{"compound": "orthorhombic TaBiO4", "system": "N interstitial defect", "method": "r2SCAN, against HSE06's band edges", "donor ionization energy [eV]": 2.52, "defect acceptor level above the valence band edge [eV]": 2.55, "deepest defect level measured from the nearest band edge [eV]": 1.93}
{"compound": "HgCa2Si", "space_group": "Fm-3m", "method": "r2SCAN", "bulk modulus K [GPa]": 47}
{"compound": "Ba3CaSn2", "space_group": "Ibam", "system": "(110) surface, ending in Sn over Ba, from the bulk band edges", "method": "r2SCAN", "surface electron affinity (EA) [eV]": 2.47}
{"compound": "MnGeO", "space_group": "Pmn21", "method": "r2SCAN", "⟨V_Bader⟩(Mn) [Å^3]": 10.7, "⟨V_Bader⟩(Ge) [Å^3]": 18.3, "⟨V_Bader⟩(O) [Å^3]": 12.0}
{"compound": "Ga2InRhSc3Ge2", "space_group": "Amm2", "method": "r2SCAN", "4s orbital population per Ge atom (occupied states)": 1.3, "centre of gravity of the occupied Ge 4s states with respect to the Fermi energy [eV]": -9.45, "4p orbital population per Ge atom (occupied states)": 3.2, "centre of gravity of the occupied Ge 4p states with respect to the Fermi energy [eV]": -3.52}
{"compound": "CuAgLa2", "space_group": "Amm2", "method": "PBEsol", "polycrystalline Poisson's ratio ν (Hill average)": 0.395, "longitudinal wave velocity of the polycrystalline aggregate [km s⁻¹]": 3.059, "v_t (polycrystal) [km s⁻¹]": 1.273, "θ_D from elastic constants [K]": 145.6}
{"compound": "Al2In2Mg7", "space_group": "C2/m", "method": "r2SCAN", "ħω_p [eV]": 6.02, "Fermi velocity v_F (rms) [×10⁵ m/s]": 9.16, "resistivity–mean free path product (ρλ) [×10⁻¹⁶ Ω m²]": 13.3, "ω_p,min [eV]": 5.58, "largest principal value of ω_p [eV]": 6.73, "product of resistivity and electron mean free path along the most favourable axis [×10⁻¹⁶ Ω m²]": 11.0}
{"compound": "SnHfS2Te2", "space_group": "Imma", "system": "(001) in-plane biaxial strain of -2.4%", "method": "rev-vdW-DF2", "volume [A^3/atom]": 27.4}
{"compound": "Sr14Al8Ge3", "space_group": "R-3", "system": "(01-12) surface, ending in Al over Sr, from the bulk band edges", "method": "r2SCAN", "surface electron affinity (EA) [eV]": 2.47}
{"compound": "rock-salt BaTe", "space_group": "Fm-3m", "system": "interstitial Ba, in the growth that favours it most", "method": "r2SCAN+rVV10 with HSE06 band edges", "remark": "further charges may be stable", "midgap formation energy [eV]": 1.16}
{"compound": "ordered GaAs0.875P0.125", "space_group": "F-43m", "system": "electrons as charge carriers", "method": "r2SCAN + SOC", "peak relaxation-time-normalized power factor at 300 K [×10¹⁰ W/(m K² s)]": 11, "peak relaxation-time-normalized power factor at 600 K [×10¹⁰ W/(m K² s)]": 34, "peak relaxation-time-normalized power factor at 900 K [×10¹⁰ W/(m K² s)]": 70}
{"compound": "In5AgSe8", "space_group": "P-42m", "system": "In vacancy, Wyckoff site 1b, x = 0.5, y = 0.5, z = 0.5, growth conditions minimizing the defect formation energy", "method": "r2SCAN+rVV10 with HSE06 band edges", "remark": "further charges may be stable", "formation energy in the +1 charge state with the Fermi level at the valence band maximum [eV]": 2.25, "formation energy in the -1 charge state with the Fermi level at the valence band maximum [eV]": 2.29, "formation energy in the -2 charge state with the Fermi level at the valence band maximum [eV]": 2.97, "formation energy in the -3 charge state with the Fermi level at the valence band maximum [eV]": 3.84}
{"compound": "NaYAs2O7", "space_group": "C2", "system": "+2% uniaxial strain along [100], other dimensions held", "method": "r2SCAN+D3(BJ)-ATM", "average electronic part of the relative permittivity": 2.880, "polarization-averaged long-wavelength refractive index": 1.697}
{"compound": "TiSrF6", "space_group": "R-3m", "method": "r2SCAN", "computed band gap [eV]": 4.91}
{"compound": "CrBeRbS3", "space_group": "Cmcm", "method": "r2SCAN", "magnetic moment per atom [μB per atom]": 0.00}
{"compound": "Rb6I5Br", "space_group": "C2/m", "method": "r2SCAN+rVV10", "mean Bader charge on rubidium atoms [e]": 0.83, "mean Bader charge on iodine atoms [e]": -0.82, "mean Bader charge on bromine atoms [e]": -0.85}
{"compound": "TiCr2/α-Ga2O3(0001) stack", "method": "r2SCAN", "specific interface energy γ_i [J m-2]": -3.67}
{"compound": "Pt4ScCa3", "space_group": "P4/mmm", "method": "r2SCAN", "3d orbital population per Sc atom (occupied states)": 1.8, "centre of gravity of the occupied Sc 3d states with respect to the Fermi energy [eV]": -3.12, "5d orbital population per Pt atom (occupied states)": 9.4, "centre of gravity of the occupied Pt 5d states with respect to the Fermi energy [eV]": -2.95}
{"compound": "Ni2Sc6Si", "space_group": "Immm", "method": "r2SCAN", "magnetic moment per atom [μB per atom]": 0.00}
{"compound": "BaZn2As2O8", "space_group": "P21/c", "system": "K substituting for Ba", "method": "DD-RSH-CAM", "(0/+) CTL above the VBM [eV]": 2.11, "(0/+) CTL below the CBM [eV]": 5.75, "(−/0) CTL above the VBM [eV]": 2.64, "(−/0) CTL below the CBM [eV]": 5.21}
{"compound": "Bi2Te3", "space_group": "C2/m", "system": "excess electron self-trapped as a small polaron", "method": "r2SCAN+rVV10", "remark": "no self-trapped carrier was found", "polaron stabilization energy [eV]": 0.00}
{"compound": "CuK2Si4O10", "space_group": "P21/m", "method": "r2SCAN", "volume [A^3/atom]": 14.1, "experiment": "volume 14.14 Å³/atom (diffraction)"}
{"compound": "VSbF2", "space_group": "C2/m", "method": "r2SCAN+U+rVV10", "density [g/cm3]": 4.75}
{"compound": "In2AgY", "space_group": "I4/mmm", "method": "r2SCAN", "⟨V_Bader⟩(Y) [Å^3]": 16.6, "⟨V_Bader⟩(Ag) [Å^3]": 22.7, "⟨V_Bader⟩(In) [Å^3]": 26.4}